Calculated properties

* LaCu₂ (I4₁/amd): r2SCAN meta-GGA atomic volume 20.9 Å³/atom [experiment: LaCu2 (P6/mmm): volume = 20.76 Å³/atom (diffraction)]
* Sr₅Pd₂ (C2/c): r2SCAN meta-GGA atomic volume 37.1 Å³/atom
* rhombohedral KNbO3 (R3m): r2SCAN meta-GGA atomic volume 13.0 Å³/atom [experiment: KNbO3 (P4mm): volume = 12.98 Å³/atom (diffraction)]
* YNi₂Ga (P6₃/mmc), under biaxial strain of -1.5% in the (0001) plane: DFT (PBEsol) atomic volume 15.6 Å³/atom
* Na₃Pd₅F₁₂ (C2/m): r2SCAN meta-GGA atomic volume 14.2 Å³/atom
* TlNiNpS3 (P21/m): r2SCAN meta-GGA atomic volume 25.2 Å³/atom
* Al3NiRh (P3m1): r2SCAN meta-GGA atomic volume 14.5 Å³/atom
* RbBaZnIO₆ (F4̄3m): r2SCAN meta-GGA atomic volume 13.3 Å³/atom